Simulation summary

compound & space group & method & remark & result & measured \\
\hline
B21 W5 & P6_3/m & r2SCAN+D4 & - & rigidity modulus μ of the isotropic aggregate 261 GPa; tensile modulus (isotropic) 606 GPa; polycrystalline Poisson's ratio ν 0.162 & - \\
B1 zirconium nitride & - & vdW-DF2 & - & rigidity modulus μ of the isotropic aggregate 128 GPa; tensile modulus (isotropic) 321 GPa; polycrystalline Poisson's ratio ν 0.257; c11 446 GPa; c12 107 GPa; c13 107 GPa & shear modulus = 159 GPa (NaCl type), Young's modulus = 510 GPa (fcc), Poisson's ratio = 0.25, C11 = 471 GPa (295 K, neutron scattering), C12 = 88 GPa (295 K, neutron scattering) \\
zinc-blende copper(I) chloride & F-43m & DFT (LDA) & - & rigidity modulus μ of the isotropic aggregate 12.4 GPa; tensile modulus (isotropic) 35.4 GPa; polycrystalline Poisson's ratio ν 0.421; c11 83.7 GPa; c12 69.6 GPa; c13 69.6 GPa & shear modulus = 8.9 GPa, Young's modulus = 24.8 GPa, Poisson's ratio = 0.396 (zincblende, Hill average from single-crystal stiffnesses, ultrasonic pulse), C11 = 47 GPa (sphalerite, 300 K), C12 = 36.2 GPa (sphalerite, 300 K) \\
A15 Mo3Si & Pm-3n & SCAN & - & rigidity modulus μ of the isotropic aggregate 134 GPa; tensile modulus (isotropic) 344 GPa; polycrystalline Poisson's ratio ν 0.285; c11 492 GPa; c12 153 GPa; c13 153 GPa & Young's modulus = 295 GPa (A15), C11 = 505 GPa (single crystal, nanoindentation) \\
O'3-sodium nickel oxide & - & DFT (LDA) & - & rigidity modulus μ of the isotropic aggregate 75.1 GPa; tensile modulus (isotropic) 191 GPa; polycrystalline Poisson's ratio ν 0.272; c11 204 GPa; c12 108 GPa; c13 77.1 GPa & - \\
jacobsite (manganese ferrite) & - & r2SCAN+D3 & D3 may have made this false & rigidity modulus μ of the isotropic aggregate 61.5 GPa; tensile modulus (isotropic) 165 GPa; polycrystalline Poisson's ratio ν 0.342; c11 228 GPa; c12 147 GPa; c13 147 GPa & - \\
ceria (CeO2) & Fm-3m & vdW-DF-cx & - & rigidity modulus μ of the isotropic aggregate 77.9 GPa; tensile modulus (isotropic) 205 GPa; polycrystalline Poisson's ratio ν 0.317; c11 348 GPa; c12 107 GPa; c13 107 GPa & shear modulus = 82.7 GPa (cubic fluorite, ceramic, ultrasonic shear sound speed and XRD density), Young's modulus = 200 GPa (ceramic, 297 K), Poisson's ratio = 0.3 (fluorite), C11 = 403 GPa (fluorite, single crystal, 298 K), C12 = 105 GPa (Brillouin scattering) \\
pyrite-type ruthenium dioxide & - & BLYP & - & rigidity modulus μ of the isotropic aggregate 142 GPa; tensile modulus (isotropic) 358 GPa; polycrystalline Poisson's ratio ν 0.265; c11 429 GPa; c12 168 GPa; c13 168 GPa & - \\